DFT results

r²SCAN+rVV10 run on Nb–La–O glass (18.8 at.% Nb, 13.6 at.% La and 67.5 at.% O) (remark: a learned potential made the glass) finished: mass density ρ_m = 5.26 g/cc
r2SCAN run on YCuGa intermetallic (P-6m2) finished: imaginary part of the dielectric constant due to interband transitions at 0.5 eV = 44, imaginary part of the dielectric constant due to interband transitions at 0.75 eV = 42, imaginary part of the dielectric constant due to interband transitions at 1 eV = 31, imaginary part of the dielectric constant due to interband transitions at 1.25 eV = 12, imaginary part of the dielectric constant due to interband transitions at 1.5 eV = 16, imaginary part of the dielectric constant due to interband transitions at 2 eV = 13
an estimate of Ce³⁺'s light (r²SCAN+U ΔSCF and a learned potential's force constants) run on BaCaMgH6 (barium calcium magnesium hydride) (R3) (remark: in a strongly distorted host) finished: estimated Stokes shift for trivalent cerium = 0.53 eV, estimated PL linewidth of each Ce(III) doublet component at T = 300 K = 368 meV
r2SCAN run on Ti3PdZn2 intermetallic (P4mm) finished: reflectance at 450 nm = 48 %, reflectance at 550 nm = 59 %, reflectance at 633 nm = 58 %, reflectance at 650 nm = 57 %
HSE06 run on α-Ga4GeO8 (C2/m) finished: calculated energy band gap = 4.25 eV
r2SCAN run on Ti4C2SbTe (P-6m2) finished: Re ε_r at 633 nm wavelength = -2.3, imaginary part of the dielectric function at 633 nm = 16
HSE06 run on SrRu2O6 (P63/mcm) finished: calculated energy band gap = 2.34 eV [measured: SrRu2O6 (P-31m): band gap = 0.4 eV (single crystal, 10 K, Ru L3 RIXS)]
r²SCAN+rVV10 run on Cd2As3I (C2/c) finished: rms atomic displacement of cadmium per Cartesian direction at 0 K = 0.047 Å, rms atomic displacement of arsenic per Cartesian direction at 0 K = 0.042 Å, rms atomic displacement of iodine per Cartesian direction at 0 K = 0.048 Å
r²SCAN+rVV10 run on C4H14Al2N2O10P2 (P21/c) finished: electron m* at 5° relative to the c axis = 0.60 m₀, electron mass parallel to the b-axis = 0.70 m₀, effective electron mass at 5° to the a* axis = 1.0 m₀
r²SCAN+rVV10 run on Zn2SiTe4 (I-42m), (101) face finished: specific surface energy = 0.38 J/m^2
r2SCAN run on Ba2MnAlN3 (barium manganese aluminum nitride) (Cmce) finished: volume = 17.9 A^3/atom
r²SCAN shifted to the HSE06 gap run on Dy2SnS5 (dysprosium tin sulfide) (Pbam) finished: refractive index extrapolated to infinite wavelength = 2.89, optical dielectric constant = 8.35, n at 589 nm = 3.26, long-wavelength birefringence = 0.110, birefringence Δn at 589 nm = 0.228, direct absorption edge (α = 1 μm⁻¹) = 1.56 eV
r2SCAN run on Sc2RhGa2 intermetallic (C2/m) finished: D(E_F) = 0.55 per eV per atom
r²SCAN+U run on MgV5O12 (magnesium vanadium oxide) (P1) finished: shortest V–O bond length = 1.63 Å, shortest Mg–O bond length = 2.03 Å
r²SCAN+rVV10 run on Bi–Ta–Zr–O glass (23.4 at.% Bi, 7.6 at.% Ta, 5 at.% Zr and 64 at.% O) (remark: a learned potential made the glass) finished: dens. = 8.148 g/cc, Young's modulus E = 63.246 GPa, average cation coordination number = 5.693, mean nearest-neighbour bond distance = 2.211 Å, ΔE_form = -2.133 eV per atom
r2SCAN run on YbGaGe (ytterbium gallium germanide) (P63/mmc) finished: plasma energy = 2.45 eV, Fermi-surface rms average of v_F = 3.39 ×10⁵ m/s, electrical resistivity times electron MFP = 29.9 ×10⁻¹⁶ Ω m², lowest Drude plasma frequency = 2.18 eV, ω_p,max = 2.57 eV, ρλ along the most favorable axis = 28.3 ×10⁻¹⁶ Ω m²
PBEsol run on Ni2Zn2Ge (nickel zinc germanide) (P-3m1) finished: volume = 13.3 A^3/atom
r2SCAN run on Zr3N (zirconium nitride) (R-3c) finished: N quadrupolar coupling constant C_Q (absolute value) = 0.123 MHz, maximum nitrogen nuclear quadrupole resonance (NQR) frequency = 0.092 MHz
r2SCAN run on Sc2Pd9Ag intermetallic (P4/mmm) finished: stiffness coefficient c11 = 192 GPa, stiffness coefficient c12 = 142 GPa, stiffness coefficient c13 = 138 GPa, stiffness coefficient c33 = 199 GPa, stiffness coefficient c44 = 76.7 GPa, stiffness coefficient c66 = 83.1 GPa
HSE06 run on Al2P4S13 (P-1) finished: calculated single-layer band gap = 3.48 eV
r2SCAN run on Mo/GaAs (001) Schottky junction finished: areal energy density of the interface = 1.47 J/m^2
r2SCAN run on Ba4PtP (barium platinum phosphide) (P2/m), -0.5% biaxial strain in the (010) plane finished: unit cell dimension a = 7.845 Å, b-axis lattice constant = 4.635 Å, c-axis lattice parameter = 7.990 Å, crystallographic density D_x = 4.431 g/cc, mean nearest-neighbour distance = 3.125 Å, minimum first-shell distance around P = 3.138 Å
r²SCAN0 run on Sr12Al14O33 (P1) finished: E_f = -3.31 eV per atom
r²SCAN with spin–orbit coupling run on Ta3Fe2 intermetallic (P4/mmm) finished: magnetization due to electron spin = 0.30 T